1. Li3PdH3 (P4/mmm): PBEsol energy of formation -0.45 eV per atom
2. yttrium(III) chloride (YCl3) (C2/m, No. 12): r2SCAN+D4 net moment 0.00 μB per atom
3. KNa2PS4 (I-42m, No. 121): r2SCAN+rVV10 theoretical band gap 2.91 eV
4. PtCdSn (F-43m, No. 216): r²SCAN share of sunlight that a flat surface absorbs 26 %, plasmonic quality −ε1/ε2 at 633 nm 2.39, reflectance at 633 nm 81 %, transmittance of daylight through a film 10 nm thick 58 %
5. InIrS3 (P2_1/c, No. 14): HSE06 theoretical band gap 1.97 eV
6. LiSc2Os (Fm-3m, No. 225), (331) facet: r²SCAN surface energy 1.50 J/m²
7. GaBF4 (Pbcn): r2SCAN+rVV10 energy above competing phases 29 meV/atom
8. CsCl-type AgCd: r²SCAN volume 18.7 Å³ per atom [experiment: volume 18.46 Å³/atom (diffraction)]
9. Ca2PdIn (Fm-3m): PBE density 4.92 g/cm³, energy above competing phases 113 meV/atom, cohesive energy 2.95 eV/atom, states at Fermi level 0.64 per eV per atom
10. bcc molybdenum: PBE volume 15.9 Å³ per atom [experiment: volume 15.58 Å³/atom (diffraction)]
11. ditantalum silicide (Ta2Si) (I4/mcm, No. 140): PBEsol resistivity at 300 K 37.1 μΩ cm [experiment: resistivity 124 μΩ cm (293 K)]
12. zinc-blende AlAs (F-43m), -3% uniaxial strain along [111], other dimensions held: PBEsol mean electron mass 0.31 electron masses [experiment: unstrained AlAs (zinc blende, F-43m): electron mass 0.71 m_e (density-of-states)]
13. hexagonal H2CdO2, (0001) in-plane biaxial strain of +1%: PBEsol+D3 theoretical smallest direct gap 2.033 eV
14. CrMoCl6 (P-31m): HSE06 largest atomic moment 2.69 μB, magnetisation 0.00 T, lead of parallel spins over the best other order -107 meV per magnetic atom
15. NiTa4Te4 (Ibam): r2SCAN+rVV10 density 9.23 g/cm³, energy above competing phases -6 meV/atom, cohesive energy 5.75 eV/atom, states at Fermi level 0.66 per eV per atom
16. SmScSi (P4/nmm): PBE density 5.21 g/cm³, states at Fermi level 1.02 per eV per atom
17. NaEuPO4 (P-3m1): r²SCAN density 4.88 g/cm³, energy above competing phases 45 meV/atom, cohesive energy 5.34 eV/atom
18. AlB2-type scandium diboride, (10-12) facet: PBE surface energy 2.93 J/m²
19. ThCoIrSi2 (P4/nmm, No. 129), spin-paired calculation: r²SCAN density 10.84 g/cm³, cohesive energy 6.31 eV/atom, states at Fermi level 0.838 per eV per atom
20. TiSiC2 (P3m1, No. 156), -1% strain applied along the [0001] axis: PBEsol lattice constant a 3.250 Å, lattice constant c 5.006 Å, density 3.625 g/cm³, mean distance to the nearest neighbour 1.911 Å, shortest distance from Ti to its first shell of neighbours 1.957 Å, longest distance from Ti to its first shell of neighbours 2.107 Å
21. LuScTa2O8 (P2, No. 3), neutral Ta_i, 24-atom supercell: PBE net spin moment of the cell 1 μB, largest spin moment on one atom 0.478 μB
22. TiV2B4C (R-3m, No. 166): r²SCAN theoretical band gap 0.00 eV
23. zinc-blende boron monophosphide, ε = -1.5% along [110], all other strain components zero: GFN1-xTB (tight binding) theoretical smallest direct gap 3.028 eV [experiment: BP (F-43m): smallest direct gap 4.25 eV (film, photo- and electroreflectance)]
24. InGa3AlP5 (R3m, No. 160), (0001) in-plane biaxial strain of +0.75%: r²SCAN hole mass (harmonic mean over directions) 0.298 m_e, energy relative to the unstrained cell 1.376 meV/atom, mean in-plane stress, positive in tension 1.361 GPa
25. Nb4Te17I4 (C2/c): r2SCAN+rVV10 net moment 0.00 μB per atom
26. Rb2NaFeCl6 (Fm-3m, No. 225): r2SCAN+rVV10 density 2.98 g/cm³, energy above competing phases -18 meV/atom, cohesive energy 3.43 eV/atom
27. CuSi4P3 (Pmm2, No. 25): r²SCAN net moment 0.00 μB per atom
28. CuPt-ordered Ga0.5Al0.5As, (11-20) facet, d_slab = 4.0 Å: HSE06@PBE surface electron affinity 3.43 eV
29. alpha-hafnium metal, +4.5% shear, axes [0001] and [11-20]: PET-OMAD-S (machine-learned potential) lowest optical phonon at the zone centre (negative if imaginary) 76.88 cm⁻¹
30. SrLa2O3(O2) (P63/mmc): DD-r2SCANH with spin-orbit coupling excess of the least direct gap over the band gap by DD-r2SCANH 0.13 eV
31. 2H-SiC (P63mc), at 6 GPa: PBEsol elastic constant C33 580.0 GPa, elastic constant C44 152.0 GPa, Poisson's ratio (Hill average) 0.195, longitudinal speed of sound in a polycrystal 12.27 km/s, transverse speed of sound in a polycrystal 7.555 km/s, elastic Debye temperature 1149 K [experiment: SiC (6H, P63mc) at ambient pressure: Poisson's ratio 0.17; SiC (phase not stated) at ambient pressure: longitudinal speed of sound 11400 m/s (ceramic, sintered, high density plate, ultrasound), transverse speed of sound 7640 m/s (ceramic, density 3.1 g/cm3, acoustic microscopy pulse echo), Debye temperature 1150 K (300 K)]
32. Au2V2F15 (P-1, No. 2): r2SCAN+U energy of formation -2.13 eV per atom